Simulation summary

Q: What does r2SCAN+rVV10 give for the tetragonal Mo2N(001)/pyrite CuS2(100) interface?
A: The work of separation per unit area is 2.28 J/m^2, the shortest interfacial contact distance is 2.40 Å and the ΔΦ (Mo2N relative to CuS2) is -1.47 eV.

Q: What does r2SCAN shifted to the HSE06 gap+SOC give for tetragonal Cs1 K1 Po1 (space group P4/nmm)?
A: The calculated optical absorption onset relative to Eg is 0.22 eV, the direct absorption onset at α = 10 μm⁻¹ is 2.87 eV, the direct-transition absorption coefficient α(589 nm) is 3.5 per μm and the limiting efficiency of a 0.5-micrometre-thick solar cell based on the direct absorption spectrum is 23.2 %.

Q: What does GGA-PBEsol give for tetragonal Co5 Fe1 Ga4 (space group P4/mmm) (+1.6% (100) biaxial strain)?
A: The unit-cell parameter c is 14.37 Å, the mass per unit volume is 9.069 g/cm³, the average distance from each atom to its closest neighbor is 2.457 Å, the minimum first-shell distance around Fe is 2.425 Å, the distance from iron to the furthest atom in its first coordination sphere is 2.425 Å and the relative change in the (100) interplanar spacing is -1.916 %.

Task: estimate the r2SCAN+rVV10 result for non-crystalline Al2O3-SiO2-P2O5 (molar ratio 43.1:46.2:10.8) (remark: a learned potential made the glass; the cells have voids).
Answer: Cahill-Watson-Pohl minimum thermal conductivity at T = 300 K 1.2 W/mK, Cahill-Pohl lower limit to the thermal conductivity at high T 1.4 W/mK, longitudinal sound velocity vl 6.45 km/s and S-wave velocity 3.73 km/s

Task: estimate the r2SCAN+rVV10 result for AuSnTe (space group P213).
Answer: ε2^inter(3 eV) 21 and ε2^inter(5 eV) 5.9

Q: What does r2SCAN+rVV10 give for Sr3Mg2Bi4 (space group C2/m)?
A: The reflectivity (450 nm) is 44 %, the reflectivity (550 nm) is 37 %, the reflectivity (633 nm) is 36 % and the reflectivity (650 nm) is 36 %.

Q: What does r²SCAN give for monoclinic Ca4 Ge1 N4 (space group P2_1/c)?
A: The B/G is 1.70, the longitudinal wave speed cL is 6.83 km/s, the speed of sound (transverse waves) is 3.92 km/s, the average sound velocity is 4.36 km/s, the Debye temperature TD is 522 K and the minimal lattice thermal conductivity (k_min) is 1.3 W/mK.

Task: estimate the r2SCAN+rVV10 result for amorphous Si44Ca40Al16 oxide (remark: a learned potential made the glass).
Answer: harmonic specific heat at 100 K 0.291 J/g·K, harmonic specific heat at 150 K 0.446 J/g·K, harmonic specific heat at 200 K 0.567 J/g·K, harmonic specific heat at 250 K 0.662 J/g·K, harmonic specific heat at 300 K 0.739 J/g·K and harmonic specific heat at 400 K 0.849 J/g·K

Task: estimate the r2SCAN+rVV10 result for the (001) face of monoclinic ordered La3GeTe1.5Se0.5 (space group C2/m) (terminated by La over Te, La and Ge and, on the other side, terminated by Se over La).
Answer: γ_avg 1.05 J/m^2 and average isotropic surface stress (positive = tensile) 0.2 N/m

Task: estimate the r²SCAN result for tetragonal Ag2 Br4 Co1 (space group I-42m).
Answer: hole effective mass mh* harmonically averaged over directions 1.613 m_e, frequency of the highest optical mode at Γ in the computed cell 236.8 cm⁻¹ and highest spin moment of any atom 2.536 μB

Task: estimate the r2SCAN+rVV10 result for tetragonal Ba1 Bi1 Mg1 Sb1 (space group I4/mmm).
Answer: single-crystal elastic constant C11 82.8 GPa, single-crystal elastic constant C12 22.1 GPa, single-crystal elastic constant C13 19.5 GPa, single-crystal elastic constant C33 52.7 GPa, single-crystal elastic constant C44 24.9 GPa and single-crystal elastic constant C66 36.7 GPa

Q: What does r²SCAN give for orthorhombic Ba1 F11 Sn2 (space group Cmmm)?
A: The E above hull is 51 meV per atom, the E_coh per atom is 4.12 eV per atom, the mass per unit volume is 3.66 g/cm³ and the heat of formation with spin-orbit effects included is -2.811 eV per atom.

Task: estimate the r2SCAN+rVV10 result for CsAlThTe4 (space group P21/m).
Answer: E above hull 17 meV per atom, E_coh per atom 4.15 eV per atom, mass per unit volume 5.67 g/cm³ and heat of formation with spin-orbit effects included -1.157 eV per atom

Q: What does r²SCAN give for orthorhombic Al3 Co1 Nb2 (space group Pmna)?
A: The ΔEf is -0.48 eV per atom.

Q: What does r2SCAN+rVV10 give for C8H3Cl2CuNO4 (space group P21/c)?
A: The rigidity modulus is 11.6 GPa, the elastic modulus (E) is 30.0 GPa, the Poisson's ratio is 0.30, the mass per unit volume is 2.13 g/cm³, the bulk modulus (K) is 14.6 GPa and the universal anisotropic index is 16.

Task: estimate the r²SCAN result for tetragonal F1 Na2 Nb1 O3 (space group P4/nmm).
Answer: E above hull 57 meV per atom, E_coh per atom 5.31 eV per atom and mass per unit volume 3.68 g/cm³

Task: estimate the HSE result for the (210) face of orthorhombic O5 Pr2 Ti1 (space group Pnma) (terminated by 3 O over 2 O, from the bulk band edges) (remark: 4f levels left out).
Answer: surface IP 6.88 eV

Q: What does r2SCAN+rVV10 give for the face-centered cubic Au(100)/tetragonal AgInSe2(110) interface (remark: this method failed a lab check: work of separation)?
A: The work of separation per unit area is 1.10 J/m^2.

Q: What does r²SCAN give for K as an interstitial at the interface of SiO2 on Si(110), abrupt model (0.8×10¹⁴ per cm²) (remark: another sort of site lies lower; a nearly equal site gives another shift; an idealized interface; this method failed its lab check)?
A: The interface segregation energy E_seg with respect to bulk Si is -6.01 eV.

Task: estimate the r²SCAN result for cubic Co6 La12 Sb1 (space group Im-3).
Answer: electronic density of states N(EF) with SO coupling 0.64 per eV per atom

Q: What does GGA-PBEsol give for tetragonal Cr1 N1 Nb1 (space group P4/nmm)?
A: The ΔEf is -0.90 eV per atom.

Q: What does HSE12 give for monoclinic As2Se3 (space group P21/c) (+1.5% biaxial strain in the (010) plane)?
A: The calculated bandgap energy is 2.37 eV.
Experimentally, unstrained As2Se3 (P21/c) has a band gap of 1.85 eV.

Q: What does GGA-PBEsol give for orthorhombic Ag1 F3 Na2 (space group Immm)?
A: The volume per atom is 13.3 A^3/atom.

Q: What does r²SCAN give for monoclinic niobium diphosphide (space group C2/m)?
A: The average vibrational frequency of the niobium atoms is 232 cm⁻¹ and the average vibrational frequency of the phosphorus atoms is 301 cm⁻¹.

Q: What does r2SCAN+U shifted to the HSE06 gap give for monoclinic Mg1 O6 V1 Y2 (space group P2_1/c)?
A: The static index of refraction (electronic only) is 2.06, the ion-clamped dielectric constant is 4.23, the n at 589 nm is 2.11, the optical birefringence (λ → ∞) is 0.059, the birefringence Δn at 589 nm is 0.068 and the Abbe value is 27.

Task: estimate the the study of adsorption in HSE06+D4 (starting from r2SCAN's structures) result for the (0001) face of hexagonal K1 N16 Si8 Ti1 W3 (space group P-6m2).
Answer: energy of adsorption of oxygen from D4-corrected HSE06 2.98 eV

Q: What does r²SCAN give for rhombohedral Ir4 Zr3 (space group R-3)?
A: The Re εr at 633 nm wavelength is 1.2 and the imaginary dielectric function ε2(633 nm) is 23.

Q: What does r2SCAN+rVV10 give for tetragonal Cl6 Cs2 H1 Tl1 (space group I4mm)?
A: The me* is 0.64 m_e.

Q: What does r²SCAN give for orthorhombic Si3 Sr2 Zn1 (space group Fmmm)?
A: The ε2^inter(3 eV) is 14 and the ε2^inter(5 eV) is 8.4.

Q: What does r²SCAN give for orthorhombic Ag1 Pt5 Sc6 (space group Immm) (remark: metallic, and in good metals electrons carry most of the heat)?
A: The B/G is 3.68, the longitudinal wave speed cL is 4.27 km/s, the speed of sound (transverse waves) is 1.91 km/s, the average sound velocity is 2.15 km/s, the Debye temperature TD is 244 K and the minimal lattice thermal conductivity (k_min) is 0.65 W/mK.

Q: What does r²SCAN give for cubic Ba2 O6 Pd1 Zr1 (space group Fm-3m)?
A: The wavenumber of the highest-lying longitudinal polar phonon is 698 cm⁻¹.

Q: What does GGA-PBEsol give for tetragonal Ca2 N2 Ni1 (space group I4/mmm) (remark: doubtful: it relaxed to a cell whose proportions differ from the given one's by over 8%)?
A: The volume per atom is 14.9 A^3/atom.
In the lab, it shows a volume of 15.56 Å³/atom (297 K, diffraction).